DFT results

Formula	Symmetry	Case	experiment	Functional	Remark	Result
orthorhombic Ba₄Te₃Se	Pmmm	-	-	r2SCAN+rVV10	-	average Ba Bader charge 1.42 e; average Te Bader charge -1.41 e; average Se Bader charge -1.46 e
monoclinic Bi₂IrSe₄Cl	C2/m	-	-	r2SCAN+rVV10	-	principal EFG component Vzz at the Bi site -37.8 ×10²¹ V/m²; asymmetry parameter of the electric field gradient at Bi 0.81; magnitude of the Bi quadrupole coupling constant 385 MHz; highest Bi NQR frequency 60.7 MHz; principal EFG component Vzz at the Cl site -7.50 ×10²¹ V/m²; asymmetry parameter of the electric field gradient at Cl 0.65
CsKFe2Cl8	C2/m	-	-	r2SCAN+U+rVV10	-	electron effective mass m* parallel to the reciprocal axis a* 33 m0
orthorhombic BaS₃ (barium trisulfide)	P2₁2₁2	p-type conduction	-	r2SCAN + SOC	The undoped crystal's own electrons and holes change the coefficient by 10 μV/K or more up to 10¹⁸ per cm³ at 900 K, and the second set's often at heavier doping and lower temperature too. Those values hang on the gap, and on giving electrons and holes the same relaxation time. r2SCAN usually makes a gap too narrow. HSE06 gives these bands a gap of 1.98 eV	900 K Seebeck coefficient when doped to 1e+18 carriers per cubic centimeter 678 uV/K; 900 K Seebeck coefficient when doped to 1e+19 carriers per cubic centimeter 571 uV/K; 900 K Seebeck coefficient when doped to 1e+20 carriers per cubic centimeter 374 uV/K; 900 K Seebeck coefficient when doped to 1e+21 carriers per cubic centimeter 175 uV/K
trigonal La₃Al₂RhO₉	P3̄m1	-	-	r2SCAN meta-GGA	-	E_f -3.2 eV per atom
cubic ZrO₂(110) deposited on rhombohedral BaTiO₃(112̄0)	-	-	-	r2SCAN+rVV10	-	work of separation 1.75 J/m^2; minimum interfacial distance 1.88 Å; interface dipole potential step ΔV 0.29 eV
orthorhombic MgMnO(AsO₄)	P2₁2₁2₁	-	-	r2SCAN+U	-	elastic constant C44 29.2 GPa; elastic constant C55 44.3 GPa; elastic constant C66 14.3 GPa
tetragonal RhAu₃Zn₄	P4/mmm	-	-	r2SCAN meta-GGA	-	worst-axis ρ0λ 17.2 ×10⁻¹⁶ Ω m²
cubic Si(110)/tetragonal AlInP₂(100) [zincblende (110)] interface, fit 3	-	-	-	r2SCAN+rVV10 with dielectric-dependent hybrid r2SCAN band edges	not checked against measurements	ΔEv (film relative to the substrate) 0.58 eV; ΔEc (film relative to the substrate) -0.68 eV
MgHg2CdTe4	I-42m	Li on Hg's site	-	HSE06 hybrid DFT	further charges may be stable	(−/+) level relative to the valence band maximum 0.11 eV; (−/+) level's depth below the conduction band minimum 1.00 eV
MoPt2Zn	P4/mmm	-	-	r2SCAN meta-GGA	metallic, and in good metals electrons carry most of the heat	bulk/shear modulus ratio 2.21; longitudinal sound velocity 4.86 km/s; vt 2.58 km/s; average acoustic velocity 2.88 km/s; Debye temperature 350 K; minimal lattice thermal conductivity (k_min) 0.93 W/(m·K)
orthorhombic Ti₆CrRh₅	Cmmm	-	-	r2SCAN meta-GGA	-	mean ε2 over 800–2500 nm (interband only, no Drude term) 32
monoclinic LaTiTaO₆	C2	-	LaTiTaO6 (aeschynite, Pnma): static permittivity 24.4 (ceramic, at microwave frequency)	r2SCAN meta-GGA	-	low-frequency dielectric constant 26
tetragonal ZnGaAlSe₄	I4̄	electrons in the conduction band	-	HSE06 + SOC	-	300 K Seebeck coefficient when doped to 1e+18 carriers per cubic centimeter -285 uV/K; 300 K Seebeck coefficient when doped to 1e+19 carriers per cubic centimeter -115 uV/K; 300 K Seebeck coefficient when doped to 1e+20 carriers per cubic centimeter -47 uV/K
MoCo4Al5	P4/mmm	-2.4% biaxial strain in the (001) plane	-	r2SCAN meta-GGA	-	D(E) averaged from about 0.2 eV below to about 0.2 eV above EF 0.457 states/eV per atom; ⟨σ∥⟩ (tension positive) -4.327 GPa
orthorhombic CaMg₂PtAl₃Ge₂	Amm2	-	-	r2SCAN meta-GGA	-	modulus of rigidity 53.5 GPa; modulus of elasticity in tension 132 GPa; ν 0.24; volumetric mass density 5.13 g/cm³; bulk modulus (K) 83.5 GPa; universal elastic anisotropy index 0.15
interface of In₀.₀₆₂₅Al₀.₅Ga₀.₄₃₇₅N with AlN on Al₀.₃₇₅Ga₀.₆₂₅N(0001)	-	-	-	HSE06 + SOC	-	ΔEc (second layer relative to the first layer) 1.051 eV; calculated energy gap of the first layer 3.836 eV; calculated energy gap of the second layer 5.286 eV
tetragonal TbPd₂Si₂	I4/mmm	-	-	r2SCAN meta-GGA	-	interband ε2 at 0.5 eV 35; interband ε2 at 0.75 eV 37; interband ε2 at 1 eV 30; interband ε2 at 1.25 eV 19; interband ε2 at 1.5 eV 13; interband ε2 at 2 eV 11
(001) monoclinic PbTi₂O₆ surface	C2/m	terminated by O over Pb, from the bulk band edges	-	HSE06 hybrid DFT	-	E_vac − E_VBM 7.9 eV
orthorhombic MgCu₂SiS₄	Pmn2₁	substitutional Na impurity at the Mg site (NaMg), sublattice concentration 1/4	undoped MgCu2SiS4 (orthorhombic, Pmn21): band gap 3.2 eV	r2SCAN meta-GGA	doubtful: the moment doesn't fit the electron count, so bands are partly filled on this k-mesh	calculated widest DOS gap near the Fermi level EF 2.293 eV; calculated HOMO-LUMO gap 0.000 eV
(001) monoclinic Fe₃Pt₂Pd surface	P2/m	6.5 Å thick film	-	mTASK	-	E_vac − EF 4.3 eV
cubic Ga₄AsP₃	P4̄3m	substitutional Mn impurity at the Ga site (MnGa)	-	r2SCAN with HSE06 band edges	-	emission bandwidth at 300 K for electron capture by a center of charge 0 0.23 eV
tetragonal CaLa₂Gd₂MgSi₂O₁₂	I4₁/acd	-	-	r2SCAN+U ΔSCF, scaled to measurement	-	est. first 4f-to-5d transition energy of Ce(III) in absorption 2.68 eV
(112̄0) rhombohedral Cd₄S₃Te surface	R3m	10.6 Å thick film	-	HSE06 hybrid DFT	-	surface energy γ 0.3 J/m^2
orthorhombic BaB₂S₃O₁₃	Pnma	temperature: 300 K	-	r2SCAN meta-GGA	-	median vg (heat carriers) 2.0 km/s
Sr2LaAgSe4	P2/m	-	-	r2SCAN+rVV10	-	principal EFG component Vzz at the Ag site 2.45 ×10²¹ V/m²; asymmetry parameter of the electric field gradient at Ag 0.26; principal EFG component Vzz at the La site -4.33 ×10²¹ V/m²; asymmetry parameter of the electric field gradient at La 0.61; magnitude of the La quadrupole coupling constant 21.5 MHz; highest La NQR frequency 4.44 MHz
monoclinic TaNi₃	P2₁/m	-	TaNi3 (Pmmn): volume 12.34 Å³/atom (diffraction)	B3LYP	-	volume 12 Å³/atom
Sc10As3Se3	P-62m	-	-	r2SCAN meta-GGA	metallic, and in good metals electrons carry most of the heat	bulk/shear modulus ratio 1.69; longitudinal sound velocity 5.76 km/s; vt 3.31 km/s; average acoustic velocity 3.68 km/s; Debye temperature 408 K; minimal lattice thermal conductivity (k_min) 0.96 W/(m·K)
Ca3LaRhO6	R-3c	-	-	r2SCAN meta-GGA	-	elastic constant C11 149 GPa; elastic constant C12 95.5 GPa; elastic constant C13 89.2 GPa; elastic constant C33 258 GPa; elastic constant C44 50.1 GPa; elastic constant C14 11.4 GPa
Ag3Fe(AsO4)2	C2/m	-	-	r2SCAN+U	-	effective mass of holes at 2° to the ab-plane normal 2.2 m0; hole eff. mass (b direction) 13 m0; effective mass of holes at 2° to the a-axis 16 m0
triclinic C₁₁H₁₆BrClNOPt	P1̄	-	-	r2SCAN+rVV10 shifted to the HSE06 gap	-	long-wavelength refractive index 1.80; optical permittivity ε_opt 3.25; index of refraction n for 589 nm light 1.85; double refraction at long wavelengths 0.148; birefringence at a wavelength of 589 nm 0.166; Abbe number Vd 25
sinoite (disilicon dinitride oxide)	-	F–vacancy complex (FO–VN)	-	HSE06 hybrid DFT	F_O–v_N(0) can rearrange into a lower defect; F_O–v_N can rearrange into a lower defect; v_N can rearrange into a lower defect	Eb (positive = bound) for (F_O–V_N)⁰ formed from F_O⁺ + V_N⁻ 1.82 eV